First-principles data

1. indium monoantimonide, V_{In} center, Δμ at the growth limit of lowest defect ΔH_f: r2SCAN+rVV10 with HSE06 band edges (remark: further charges may be stable) defect formation energy ΔH_D,q (q = +1, E_F = E_V) 1.80 eV, defect formation energy ΔH_D,q (q = -3, E_F = E_V) 3.07 eV
2. SbScTi in I4/mmm: r2SCAN meta-GGA electron occupation of the 3d subshell per scandium atom 2.0, E_F-referenced center of mass of the occupied Sc 3d partial DOS -1.73 eV, electron occupation of the 3d subshell per titanium atom 3.0, E_F-referenced center of mass of the occupied Ti 3d partial DOS -1.32 eV, electron occupation of the 5s subshell per antimony atom 1.5, E_F-referenced center of mass of the occupied Sb 5s partial DOS -10.20 eV
3. NbFe2B in Cmcm: r2SCAN meta-GGA shear modulus of elasticity 141 GPa, modulus of elasticity in tension 346 GPa, Poisson's ratio σ 0.23, theoretical density 7.98 g/cm3, bulk modulus 212 GPa, elastic anisotropy index Aᵁ 0.37
4. layered caesium antimony iodide, 121Sb Mössbauer spectrum: r2SCAN+rVV10 Sb IS vs. InSb -7.50 mm/s, eQV_zz(Sb) 1.24 mm/s, Sb-site V_zz -2.84 ×10²¹ V/m², EFG asymmetry parameter η at the Sb site 0.00
5. YNi7Al4 in Pm: r2SCAN meta-GGA V/N 13 Å³ per atom
6. ordered PbSe0.8Te0.2 in R-3m, -2% isotropic strain within the (0001) plane: DFT (PBEsol) lowest zone-center optical phonon frequency (negative if imaginary) 33.66 1/cm
7. zinc monoxide in P63mc: r2SCAN meta-GGA (remark: signs depend on the cell's orientation) ionic part of the EO coefficient r33 -0.52 pm/V, ionic part of the EO coefficient r13 0.11 pm/V, ionic part of the EO coefficient r51 0.20 pm/V
8. InSnSe3 in P-1: r2SCAN+rVV10 elastic constant C44 19.4 GPa, elastic constant C55 16.8 GPa, elastic constant C66 10.9 GPa, elastic constant C14 -0.4 GPa, elastic constant C15 0.1 GPa, elastic constant C16 -0.9 GPa
9. Ba3MnO9Sb2 in P-3m1, at a temperature of 600 K: r2SCAN+U upper cut-off frequency enclosing 50% of the integrated spectral thermal conductivity κ(ω) 63 1/cm, upper cut-off frequency enclosing 90% of the integrated spectral thermal conductivity κ(ω) 286 1/cm
10. AsNa2RbS4 in I-42m: r2SCAN+rVV10 conduction-band effective mass 0.80 m0
11. Cs4F10Pb3 in I4/mmm: r2SCAN meta-GGA ΔE_hull 11 meV atom⁻¹, E_coh 3.89 eV/atom, theoretical density 5.59 g/cm3, SOC-corrected formation energy -2.652 eV/atom
12. P3Ru in P-1, O_{P} center, crystallographic site 2i, (x, y, z) = (0.18, 0.05, 0.94): r2SCAN with HSE06 band edges (remark: further charges may be stable) ZPL (h⁺ capture at q = 0) 1.28 eV, Franck-Condon shift d_FC for capture of a hole by a center of charge 0 0.19 eV, average phonon energy ⟨ħω⟩ for hole trapping at a defect of charge 0 37 meV, lower bound on the electron–phonon coupling strength (Huang–Rhys S) for hole capture at defect charge 0 5.0, ΔE_b (classical, nonradiative hole capture, q = 0) 1.62 eV, emission peak energy for radiative hole capture in charge state 0 1.10 eV
13. Au4Cu3V in Pmma: r2SCAN meta-GGA V-site V_zz -1.14 ×10²¹ V/m², V quadrupolar coupling constant C_Q (absolute value) 1.43 MHz, position of the highest-frequency peak in the vanadium NQR spectrum 0.300 MHz
14. Mg5Pb2S4Se3 in R3m, with the lattice vectors of Hg2Mg5S4Se3: r2SCAN meta-GGA m_h* (harmonic average over directions) 1.512 m0
15. ordered In0.5Al0.5N in Pmc21, Mn_{In} center, in equilibrium with the host's decomposition products: r2SCAN with HSE06 band edges defect formation energy ΔH_D,q (q = -1, E_F = E_V) 2.98 eV
16. AlFe2Ni5 in I4/mmm: r2SCAN meta-GGA log-log slope of magnetic moment versus volume 0.90, bulk modulus 193 GPa
17. vanadium nitride (100)/WSSe monolayer (Se side down) junction: r2SCAN+rVV10 with HSE06 band edges (remark: this method failed a lab check: a barrier's change between two contacts, against spectra) electron injection barrier 0.565 eV, hole injection barrier 1.365 eV
18. KS2Sb in C2/c: r2SCAN + spin-orbit coupling r2SCAN gap with SOC 1.70 eV; vs expt.: band gap = 1.67 eV (polycrystal, 300 K, database entry flagged as not calculated)
19. I4/mcm CuAl2(110) on P42/nmc ZrO2(001): r2SCAN+rVV10 (remark: this method failed a lab check: work of separation) work of separation 1.44 J/m2
20. wurtzite magnesium selenide: PBEsol+D3(BJ) computed electronic band gap 2.5 eV; vs expt.: MgSe (zinc blende, F-43m): band gap = 4.05 eV (300 K)
21. As2MgSe6Zr in R3: r2SCAN+rVV10 V/N 24 Å³ per atom
22. diplatinum silicide (101) deposited on erbium oxyselenide (01-11): r2SCAN+rVV10 with HSE06 band edges (remark: this method failed a lab check: a barrier's change between two metals on one substrate; 4f levels left out) electron injection barrier 1.60 eV, hole injection barrier 1.37 eV
23. LuS2Tl in R-3m: HSE06 + spin-orbit coupling electrical conductivity per relaxation time σ/τ of the undoped material at 900 K 0.00038 ×10¹⁸ per Ω m s
24. K2PtF6 in P-3m1: SCAN E_form -2.4 eV/atom; vs expt.: formation enthalpy = -2055 kJ/mol (at 298 K, by solution calorimetry)
25. In4AlSb3P2 in Cm, +1% biaxial strain in the (001) plane: r2SCAN meta-GGA lowest zone-center optical phonon frequency (negative if imaginary) 41.69 1/cm
26. amorphous Ge37Si24S39: r2SCAN with HSE06's shift (remark: a learned potential made the glass; this method failed a lab check: Tauc gap, between like materials) computed optical gap E_opt from Tauc extrapolation 1.036 eV
27. CuScZr2 in Immm: r2SCAN meta-GGA Sc-site V_zz 2.44 ×10²¹ V/m², EFG asymmetry parameter η at the Sc site 0.97, Sc quadrupolar coupling constant C_Q (absolute value) 13.0 MHz, position of the highest-frequency peak in the scandium NQR spectrum 2.51 MHz, Zr-site V_zz 9.74 ×10²¹ V/m², EFG asymmetry parameter η at the Zr site 0.06
28. BiLi6O8Ta in Fmm2: HSE06 hybrid DFT V/N 10 Å³ per atom
29. C15H19NO3 in P21: HSE06 hybrid DFT computed minimum direct band gap 5.36 eV, computed band gap with SOC 5.36 eV
30. AgI4MnO12 in P-1: r2SCAN+rVV10 E_form -0.6 eV/atom
31. Ca2CuF6 in Cmce: r2SCAN and HSE06 centre of the most intense infrared absorption band 344 1/cm, IR intensity of the most intense mode 498 km/mol, summed IR intensity ΣI_IR 2255 km/mol, ω_LO,max 568 1/cm
32. C2H3K2O5P in P21/c: r2SCAN+rVV10 (remark: without LO-TO splitting) highest Γ-point phonon frequency 3088 1/cm